Measured properties

Experiment gives PrSi2 (ThSi2 type, I41/amd, Z = 4, X-ray diffraction) a unit cell volume of 235.2 Å³.
Experiments find that C10H14O4Pt (P-1, 29 atoms per cell, 200 K, diffraction) has a unit cell volume of 276.5 Å³.
Experiments find that Zn3P2 (Zn3P2 type, P42/nmc, Z = 8) has a unit cell volume of 754.4 Å³.
Experiment gives K2Mn3(VO4)2CO3 (P63/m, Z = 2) a unit cell volume of 524.9 Å³.
Experiments find that TmAu3 (Pmmn, Z = 2, diffraction) has a unit cell volume of 150.7 Å³.
Experiment gives LaGa6 (P4/nbm, 14 atoms per cell, X-ray diffraction) a unit cell volume of 287.1 Å³.
Experiments find that NaAlPO4F (C2/c, 32 atoms per cell, diffraction) has a unit cell volume of 327.2 Å³.
Experiment gives HfO2 (P21/c, 12 atoms per cell, diffraction) a unit cell volume of 138.4 Å³.
Experiments find that SnSe (Pnma, 8 atoms per cell, powder XRD) has a unit cell volume of 212.5 Å³.
Experiments find that RbLuS2 (R-3m, hexagonal axes, 12 atoms per cell, diffraction) has a unit cell volume of 311.9 Å³.
Experiment gives CdH4C3SN3Cl (Pbcn, Z = 8, 296 K, diffraction) a unit cell volume of 1462 Å³.
Experiments find that RuBr3 (Pmmn, 16 atoms per cell, 298 K, diffraction) has a unit cell volume of 427.1 Å³.
Experiment gives Co21Re2B6 (Fm-3m, Z = 4, diffraction) a unit cell volume of 1162 Å³.
Experiment gives K5Li2EuF10 (Pnma, 72 atoms per cell, 295 K, diffraction) a unit cell volume of 1093 Å³.
Experiment gives Pt2Sn3 (hexagonal, P63/mmc, 10 atoms per cell, X-ray diffraction) a unit cell volume of 210.8 Å³.
Experiments find that Ba2CdOsO6 (Fm-3m, Z = 4, powder, 295 K, X-ray diffraction) has a unit cell volume of 575.7 Å³.
Experiment gives Cs2PdCl4 (P4/mmm, Z = 1, quoted from Marchée and van Rosmalen) a unit cell volume of 257.6 Å³.
Experiment gives Pr2P3H5O10 (P21/c, Z = 4, diffraction) a unit cell volume of 949.5 Å³.
Experiment gives SmCoGa4 (Cmcm, 24 atoms per cell, single crystal, single-crystal X-ray diffraction) a unit cell volume of 415.6 Å³.
Experiments find that LaTaO4 (Cmc21, 24 atoms per cell, diffraction) has a unit cell volume of 327.1 Å³.
Experiments find that CaAl2Si2H4O10 (Pnma, Z = 4, 155 K, diffraction) has a unit cell volume of 672.1 Å³.
Experiments find that ErMg2 (MgZn2 type (C14), P63/mmc, 12 atoms per cell) has a unit cell volume of 302.4 Å³.
Experiments find that K2Mg2(SO4)3 (langbeinite, P213, Z = 4) has a unit cell volume of 975.9 Å³.
Experiments find that Na3MoClO4 (P4/nmm, Z = 2, 296 K, diffraction) has a unit cell volume of 300 Å³.
Experiments find that Na2MgC2O6 (R-3, hexagonal axes, 33 atoms per cell, diffraction) has a unit cell volume of 347.9 Å³.
Experiments find that NiH4C6N2Cl2 (Pnma, Z = 4, 298 K, diffraction) has a unit cell volume of 791.1 Å³.
Experiment gives H2C3SN (P21/c, 28 atoms per cell, 293 K, diffraction) a unit cell volume of 352.4 Å³.
Experiments find that UMnO4 (Imma, 24 atoms per cell, diffraction) has a unit cell volume of 313.4 Å³.
Experiment gives TlInS2 (R-3m, hexagonal axes, Z = 3, diffraction) a unit cell volume of 280.7 Å³.
Experiments find that ScCuO2 (P63/mmc, 8 atoms per cell, 300 K, diffraction) has a unit cell volume of 102.3 Å³.
Experiment gives DyZn5 (P6/mmm, Z = 1, diffraction) a unit cell volume of 106.5 Å³.
Experiments find that LiH2C2O3 (C2, 64 atoms per cell, 120 K, diffraction) has a unit cell volume of 586.8 Å³.